First-principles data

compound	symmetry	experiment	method	average volume per atom [Å3/atom]
C5H12CuIN2S	P-1	volume 11.63 Å³/atom (293 K, diffraction)	r²SCAN+rVV10	10.9